Fe5Sn [Cmmm] was studied in r2SCAN+rVV10, where its computed electronic band gap equals 0.00 eV.

Cs2Tl3OsO6 [C2/m] was studied in HSE06, where its computed direct gap E_g^dir equals 0.39 eV.

Within r2SCAN, Ca2MnPd7P3 [I-4m2] is found to have a net spin moment of 0.00 μB per atom.

Within r2SCAN, Ta6VW [Cmmm] is found to have an average Bader charge of Ta of 0.10 e, an average Bader charge of V of 0.48 e and an average Bader charge of W of -1.06 e.

Within r2SCAN, BeZnTe2 [P-4m2] (+1.5% uniaxial strain along [001]) is found to have a ⟨ε_⊥⟩ of -0.473 %.

Ba2MgAsP [Cmc2_1] was studied in HSE06 + SOC, where its conductivity-to-relaxation-time ratio (undoped, a direction, 900 K) equals 0.0020 ×10¹⁸ per Ω m s, its intrinsic b-axis conductivity normalised by the relaxation time τ at 900 K equals 0.00041 ×10¹⁸ per Ω m s and its intrinsic electrical conductivity in the c direction divided by the relaxation time at 900 K equals 0.00072 ×10¹⁸ per Ω m s.

Within r2SCAN, FeRu6Al5 [Immm] is found to have a N_3d(E_F) of Fe in states/(eV·Fe atom) of 0.33, a N_4d(E_F) of Ru in states/(eV·Ru atom) of 0.97 and a N_3p(E_F) of Al in states/(eV·Al atom) of 0.12.

Within r2SCAN+rVV10, C10H10O2S2 [P2_1] is found to have a formation energy of -0.17 eV per atom.

Mobile electrons in SrLu2O4 [Cmcm] was studied in r2SCAN + SOC, where its 600 K Seebeck coefficient when doped to 1e+18 carriers per cubic centimeter equals -538 μV K⁻¹, its 600 K Seebeck coefficient when doped to 1e+19 carriers per cubic centimeter equals -342 μV K⁻¹, its 600 K Seebeck coefficient when doped to 1e+20 carriers per cubic centimeter equals -158 μV K⁻¹ and its 600 K Seebeck coefficient when doped to 1e+21 carriers per cubic centimeter equals -43 μV K⁻¹.

Within r2SCAN, SmNiGe [Pnma] is found to have a mean imaginary part of the interband dielectric function from 800 to 2500 nm of 21.

The complex formed by a vacant Ti site and a H interstitial defect (Va_Ti–H_i) in rutile TiO2 [P4_2/mnm] was studied in HSE06 (remark: sensitive to the host's soft mode; the host may rearrange around v_Ti–H_i(+1)), where its magnetic moment (q = +1) equals 2 Bohr magnetons.

Sr2Pd4As3P [P-4m2] was studied in r2SCAN, where its real part ε_1 of the complex permittivity for 633 nm light equals -7.4 and its absorptive part ε_2 of the complex permittivity for 633 nm light equals 8.1.

Ti5WC3 [P3m1] was studied in PBEsol, where its min. optical phonon freq. at Γ (imag. as negative) equals 42.97 cm^-1, its basal-plane resistivity due to electron-phonon scattering at 300 K equals 38.13 uOhm cm, its ρ_c (phonon-limited, 300 K) equals 70.66 uOhm cm, its electron-phonon coupling constant λ equals 0.354 and its mean free path l_e of conduction electrons at 300 K equals 4.163 nm.

Within r2SCAN, Ti2MnRh [P4/mmm] is found to have a shear modulus G of 99.6 GPa, a modulus of elasticity in tension of 257 GPa, a Poisson's ratio σ of 0.29, a D_calc of 7.65 g/cm^3, a bulk modulus (K) of 206 GPa and an A_U of 0.42.

Fe2Ni [C2/m] was studied in r2SCAN + SOC, where its MAE density equals 0.92 MJ/m³, its E_MAE equals 0.066 meV per magnetic atom, its anisotropy field equals 1.1 T, its magnetic hardness parameter κ equals 0.50, its upper limit of the energy product equals 927 kJ/m³ and its magnetization due to electron spin equals 2.16 T.

Al replacing Mg (Al_Mg) in ilmenite-type MgGeO3 (at the allowed chemical potentials that minimize its formation energy) was studied in r2SCAN with HSE06 band edges (remark: further charges may be stable), where its defect formation enthalpy with the Fermi energy at midgap equals 0.01 eV.

Within r2SCAN+rVV10 with HSE06 band edges, germanium monosulfide (001) with a CuBSe2(101) overlayer is found to have a valence band offset of CuBSe2 with respect to GeS of -0.0565 eV and a conduction band offset of CuBSe2 with respect to GeS of 0.600 eV.

MgPb3S2Se2 [R3m] was studied in PBEsol, where its average volume per atom equals 25.0 Å³/atom.

Measurements on Na2O2 (P-62m) find a volume of 12.48 Å³/atom (diffraction). Within PBEsol, Na2O2 [P-62m] is found to have an average volume per atom of 12.3 Å³/atom.

Zr3N(30-31) surface [P6_322] was studied in r2SCAN, where its surface formation energy equals 2.08 J m-2.

BaRuO3 [P63/mmc] was studied in r2SCAN, where its formation energy equals -2.02 eV per atom.

Fe2CoAl [P4mm] was studied in r2SCAN, where its L* (CIELAB colour) equals 80, its CIELAB red-green coordinate a* equals -1, its b* equals 1 and its C* equals 1.

Au3Zn [I4/mmm] was studied in r2SCAN, where its formation energy equals -0.12 eV per atom.

InSnTe2 [P4/mmm] was studied in r2SCAN, where its D_calc equals 6.48 g/cm^3, its formation energy with respect to competing phases equals 60 meV atom⁻¹, its cohesive energy E_c equals 2.86 eV per atom and its DOS(E_F) equals 0.44 per eV per atom.